Computed values

When Fe₆₀P₂₄B₁₀Ta₆ glass is calculated with DFT (r2SCAN) (remark: a learned potential made the glass), the vibrational contribution to the entropy at 300 K is 3.14 k_B per atom and the ZPE is 46.3 meV/atom.
When rhombohedral Cr₂GeN in No. 166 is calculated with DFT (r2SCAN), the hull distance is 89 meV/atom, the cohesive energy of the solid is 4.26 eV per atom, the N(EF) is 0.48 per eV per atom, the Sommerfeld parameter γ from the bare DOS at EF is 4.56 mJ/(mol K²) and the density is 6.63 g/cm³.
We ran DFT (r2SCAN) on rhombohedral Pt₆PdCaSr₂B₂ in No. 166 and found that its hull distance is 0.0 meV/atom, its cohesive energy of the solid is 5.55 eV per atom, its N(EF) is 0.17 per eV per atom, its Sommerfeld parameter γ from the bare DOS at EF is 4.8 mJ/(mol K²), its density is 12.21 g/cm³ and its SOC-corrected formation energy is -0.835 eV per atom.
When orthorhombic SnAu in No. 70 is calculated with DFT (r2SCAN), the hull distance is 41 meV/atom, the cohesive energy of the solid is 3.43 eV per atom, the N(EF) is 0.46 per eV per atom, the Sommerfeld parameter γ from the bare DOS at EF is 2.18 mJ/(mol K²), the density is 11.69 g/cm³ and the SOC-corrected formation energy is -0.088 eV per atom. Experimentally, SnAu (P63/mmc) has a density of 11.833 g/cm³ (287.8 K, specific gravity of alloy at this composition) and a formation enthalpy of -30.5 kJ/mol (at 273 K, by metal solution calorimetry).
When trigonal AlSiSe₃ in No. 162 is calculated with r²SCAN+rVV10, the heat capacity Cv at 50 K is 30.5 J/(mol K), the heat capacity Cv at 100 K is 68.0 J/(mol K), the heat capacity Cv at 200 K is 100.0 J/(mol K), the heat capacity Cv at 298 K is 111.5 J/(mol K), the heat capacity Cv at 600 K is 121.0 J/(mol K) and the heat capacity Cv at 1000 K is 123.5 J/(mol K).
When U2C2S in C2/c is calculated with DFT (r2SCAN), the hull distance is 0.0 meV/atom, the cohesive energy of the solid is 6.74 eV per atom, the N(EF) is 0.55 per eV per atom, the Sommerfeld parameter γ from the bare DOS at EF is 6.50 mJ/(mol K²), the density is 10.35 g/cm³ and the SOC-corrected formation energy is -0.934 eV per atom.
We ran DFT (r2SCAN) on orthorhombic PtPd₂RhV₂ in No. 26 and found that its hull distance is 51 meV/atom, its cohesive energy of the solid is 5.17 eV per atom, its N(EF) is 0.81 per eV per atom, its Sommerfeld parameter γ from the bare DOS at EF is 11.52 mJ/(mol K²), its density is 11.83 g/cm³ and its SOC-corrected formation energy is -0.390 eV per atom.
We ran DFT (r2SCAN) on Rb2Cr2O7 in C2/c and found that its heat capacity Cv at 50 K is 78 J/(mol K), its heat capacity Cv at 100 K is 125 J/(mol K), its heat capacity Cv at 200 K is 177 J/(mol K), its heat capacity Cv at 298 K is 206 J/(mol K), its heat capacity Cv at 600 K is 248 J/(mol K) and its heat capacity Cv at 1000 K is 264 J/(mol K).